Computed values

Crystal & Symmetry & Case & experimental value & Method & Remark & Result \\
\hline
WTaN & P3m1 & - & - & PBEsol & - & c13 287.5 GPa; c33 454.0 GPa; c44 121.0 GPa; direction-averaged Drude plasma frequency 7.281 eV; basal-plane Drude plasma energy ħω_p 6.872 eV; Drude ħω_p (c-axis component) 8.038 eV \\
wurtzite ZnS & - & at 5 GPa & ZnS (P63mc) at ambient pressure: electron mass = 0.28 m_e (experimental value quoted from Madelung's 1992 compilation) & r2SCAN & - & average electron effective mass 0.21 m_0 \\
GaNi₂OF₅ & I4₁md & element: Ni & - & r2SCAN+U+V & - & mean r2SCAN linear-response U 6.52 eV; average metal–ligand intersite Hubbard V from linear response (r2SCAN) 0.97 eV \\
GaP with 20% GaAs, doped with 10^18.95 cm⁻³ Be, grown at 1000 °C with anion share 0.45 & - & - & - & HSE (33% exact exchange) with charged-cell correction & - & acceptor level measured from the valence-band edge 0.0355 eV \\
Al₂CuTi & P4/mmm & - & - & time-dependent r2SCAN & - & main peak position of the TDDFT energy-loss function 17.1 eV \\
BiThPo & P4/nmm & - & - & phonons alone in r2SCAN, at 300 K & - & electron mean free path λ at room temperature (r2SCAN) 9.1 nm \\
TaSiCl₈ & P1̄ & - & - & r2SCAN+rVV10 & - & theoretical density 3.07 g cm⁻³; E_coh 3.92 eV per atom \\
Na2FeH5 & Cm & - & - & r2SCAN & - & total magnetic moment per atom 0.00 μ_B/atom \\
GaAl2NP2 & P3m1 & -0.75% biaxial strain in the (0001) plane & - & PBEsol & - & cell volume per atom 16.7 A^3/atom \\
CoBaOS & Cmcm & - & - & PBEsol+U+V & - & d-projected weight at the valence-band maximum (VBM) within PBEsol+U+V 9 %; average linear-response Hubbard U 7.45 eV; linear-response inter-site V averaged over the ligands 1.12 eV \\
KSe3Br & R3m & - & - & PBEsol & doubtful & reciprocal of the direction-averaged inverse hole effective mass 1.917 m_0 \\
CuPt-ordered AlInP₂ & - & - & - & PBEsol & - & lowest optical phonon frequency at Γ (imaginary shown as negative) 74.84 cm⁻¹ \\
α-Zr & - & at 1.5 GPa & - & PBEsol & without LO-TO splitting & highest optical phonon frequency at Γ 169 cm⁻¹ \\
VNbTl₂Cl₆ & P3̄m1 & - & - & r2SCAN+rVV10 & - & theoretical density 5.17 g cm⁻³; E_hull (compound itself excluded from the hull) 88 meV per atom; E_coh 3.84 eV per atom \\
Si₂GeSn & Pmm2 & +2.25% isotropic strain within the (001) plane & - & rev-vdW-DF2 & - & E_strain 8.555 meV per atom; average in-plane stress (tensile positive) 2.360 GPa \\
Mn₂CuPbAgTe₄ & Cmc2₁ & - & - & r2SCAN & - & computed E_gap 1.14 eV \\